We ran r2SCAN on triclinic barium pyroborate (Ba$_2$B$_2$O$_5$) [P$\bar{1}$] and found that its E$_f$ is -2.97 eV atom⁻¹.
When orthorhombic Al$_4$NP$_2$As [Pmm2] (+1% [001] uniaxial strain) is calculated with r2SCAN (remark: without LO-TO splitting), the highest Γ-point phonon frequency is 542 cm-1.
When the In$_{0.25}$Al$_{0.1875}$Ga$_{0.5625}$As$_{0.25}$Sb$_{0.75}$/GaAs$_{1-x}$Sb$_x$ (x = 0.8125) heterojunction, coherently strained to (001)-oriented InAs is calculated with HSE06 with spin–orbit coupling, the barrier height for electrons going from the first layer to the second layer is -0.110 eV, the barrier height for holes going from the first layer to the second layer is -0.112 eV, the theoretical band gap of the first layer is 0.643 eV and the theoretical band gap of the second layer is 0.422 eV.
When rhombohedral Ca$_2$Rh$_3$As [R$\bar{3}$m] is calculated with r²SCAN-L, the V/N is 17.8 Å³ per atom.
We ran r²SCAN+D3 on rutile manganese(II) fluoride (remark: D3 may have made this false) and found that its isotropic shear modulus is 27.8 GPa, its polycrystalline elastic modulus E is 76.3 GPa, its polycrystalline Poisson's ratio ν is 0.372, its C11 is 109 GPa, its C12 is 93.4 GPa and its C13 is 82.0 GPa. Experiment gives MnF2 (P42/mnm) a shear modulus of 29.99 GPa (rutile, 293 K, Hill average of single-crystal constants, pulse ultrasonic), a Poisson's ratio of 0.346 (rutile, 298 K, Hill average from single-crystal elastic constants, ultrasonic pulse), a C11 of 100.2 GPa (rutile, single crystal, resonance frequency), a C12 of 79.7 GPa (295 K, average of earlier room-temperature measurements) and a C13 of 70.9 GPa (295 K, average of earlier room-temperature measurements).
We ran r²SCAN+rVV10 on melt-quenched amorphous Si-H-N (27 at.% H and 13 at.% N, balance Si, mass density 1.966 g cm⁻³) (remark: a learned potential made the glass) and found that its minimum thermal conductivity at 300 K (Cahill-Pohl model) is 1.1 W/(m·K), its Cahill minimum lattice thermal conductivity κ$_{min}$ at high temperature is 1.2 W/(m·K), its longitudinal sound velocity is 6.46 km/s and its shear wave velocity is 3.88 km/s.
We ran r²SCAN with HSE06 band edges on ScPd2Ga on SiGe(001) (remark: this method failed its lab check) and found that its E$_c$ − E$_F$ at the interface is 0.35 eV and its E$_F$ − E$_v$ at the interface is 0.68 eV.
When a neutral missing O atom in orthorhombic strontium pyrotantalate (Sr$_2$Ta$_2$O$_7$) [Cmc2$_1$] (Wyckoff position 4a at (0, 0.15, 1.0), O-rich limit) is calculated with r2SCAN, the unrelaxed defect formation energy is 6.64 eV and the net magnetic moment change Δμ is 0.0 μ_B.
We ran r²SCAN+rVV10 on orthorhombic bismuth arsenide (BiAs) [Pnma] and found that its theoretical E$_{gap}$ is 0.00 eV.
When a Ga substitutional on Zn (site 2 of 4) in rhombohedral ordered Cd$_{0.375}$Hg$_{0.125}$Zn$_{0.5}$Te [R3m] (substituted fraction x = 1/12) is calculated with LDA (remark: doubtful: it includes the strain energy of another functional's geometry), the substitution energy E$_{sub}$ is 0.94 eV.
When tetragonal BaPd$_2$InSi [P4/nmm] is calculated with r2SCAN, the bulk resistivity times mean free path along the axis where the product is largest is 25.3 ×10⁻¹⁶ Ω m².
When interstitial Ti in wurtzite aluminum nitride [P6$_3$mc] (under the most favorable growth conditions for the defect) is calculated with r²SCAN with HSE06 band edges, the formation energy ΔE$_f$ with the Fermi level at the center of the bandgap is 6.78 eV.
We ran r2SCAN on the wurtzite-derived Mg$_2$SbN$_3$ (110) surface (outermost layer MgSbN$_2$, subsurface MgN, from the bulk band edges) and found that its E$_{vac}$ − E$_{CBM}$ is 3.72 eV.
When monoclinic GaSAt [P2$_1$/c] is calculated with r²SCAN+rVV10, the E$_f$ is -0.59 eV atom⁻¹.
We ran r2SCAN on orthorhombic MgGa$_2$Al [Pnma] and found that its ε′(633 nm) is -26 and its imaginary permittivity ε″ at 633 nm is 40.
When neutral interstitial Cu in trigonal ordered PtS$_{1.5}$Se$_{0.5}$ [P3m1] (36-atom supercell, elemental reference states) is calculated with r²SCAN+SOC (remark: doubtful: it includes the strain energy of another functional's geometry), the formation energy E$_f$ is 1.30 eV.
When Be3Mn4Si3O12Se [P-43n] is calculated with LAK (remark: not the ground state), the maximum local spin moment is 4.524 μ_B.
When rhombohedral KAg$_2$BiCl$_6$ [R3] is calculated with r²SCAN with spin–orbit coupling, the r2SCAN-calculated gap including spin-orbit effects is 2.10 eV.
When TlSr2NbO6 [P21/c] (at 300 K) is calculated with r2SCAN, the phonon frequency below which 50% of the heat is carried is 49 cm-1 and the phonon frequency below which 90% of the heat is carried is 183 cm-1.
When rhombohedral ordered Ba$_{0.25}$Sr$_{0.75}$Mg$_2$ [R3m] is calculated with r2SCAN, the main component V$_{zz}$ of the EFG tensor at Ba is -0.78 ×10²¹ V/m², the η$_Q$(Ba) is 0.00, the magnitude of C$_Q$(Ba) is 4.43 MHz and the highest Ba NQR frequency is 2.21 MHz.
When tetragonal gallium(III) telluride (Ga$_2$Te$_3$) [I4$_1$md] is calculated with r²SCAN and r²SCAN+rVV10 (remark: signs depend on the cell's orientation), the electro-optic coefficient r$_{33}$ is -1.05 pm/V, the electro-optic coefficient r$_{13}$ is 0.67 pm/V and the electro-optic coefficient r$_{51}$ is -0.11 pm/V.
We ran r2SCAN on the crystalline RuTc/amorphous ZrO$_2$ interface, with 2 O/nm² at the interface (remark: a learned potential made the glass; this method failed its lab check) and found that its effective metal work function is 4.466 eV.
When orthorhombic Fe$_3$NiP$_2$ [Pmc2$_1$] is calculated with r2SCAN, the saturation magnetization is 0.73 T and the spin polarization at E$_F$ is -60 %.
When monoclinic Cu$_2$Pd$_3$Se$_8$ [C2/m] is calculated with r2SCAN, the V/N is 21.0 Å³ per atom.
We ran r²SCAN+rVV10 on orthorhombic RbKPtSe$_2$ [Imm2] and found that its DOS effective mass m$_d$* of the conduction band is 2.5 m_0, its N$_C$ (300 K) is 9.7e+19 per cm³, its ΔE to next CB is 2.15 eV, its effective mass (holes) is 1.6 m_0, its m*$_{DOS}$,h is 3.7 m_0 and its effective density of states in the valence band at 300 K is 1.8e+20 per cm³.
When rhombohedral Zr$_4$Ir$_3$ [R$\bar{3}$m] is calculated with r2SCAN, the density of states at the Fermi energy is 0.54 per eV per atom.
We ran r2SCAN on the Nb-V-Pt compound NbVPt6 [No. 123] and found that its reflectivity for light of wavelength 450 nm is 63 %, its reflectivity for light of wavelength 550 nm is 59 %, its reflectivity for light of wavelength 633 nm is 60 % and its reflectivity for light of wavelength 650 nm is 60 %.
When a Sc substitutional on Cd in chalcopyrite CdSnSb$_2$ is calculated with a hydrogen-like model (on r²SCAN's band mass) (remark: a hydrogen-like estimate), the depth of the defect donor level from the conduction band edge (HSE06 hybrid functional) is 0.00 eV and the deepest defect transition level measured from the nearer of the VBM and CBM (HSE06) is 0.00 eV.
When tetragonal Y$_2$ScAuO [P4/mmm] is calculated with r2SCAN, the net spin moment is 0.06 μ_B/atom.
When rhombohedral B$_6$P(01$\bar{1}$2) on a cubic Si(110) substrate is calculated with r²SCAN+rVV10, the ideal work of separation (W$_{sep}$) is 3.25 J/m^2, the d$_{min}$ (film–substrate) is 2.00 Å and the interface dipole potential is -0.465 eV.
When orthorhombic Ca$_4$CuGa$_3$ [Pmm2] is calculated with r2SCAN, the elastic modulus c$_{11}$ is 40.3 GPa, the elastic modulus c$_{12}$ is 34.0 GPa, the elastic modulus c$_{13}$ is 26.7 GPa, the elastic modulus c$_{22}$ is 81.7 GPa, the elastic modulus c$_{23}$ is 22.7 GPa and the elastic modulus c$_{33}$ is 62.9 GPa.
We ran r²SCAN+rVV10 on Y6C2Bi3 [I4/mmm] and found that its average interband ε₂ between 800 and 2500 nm is 11.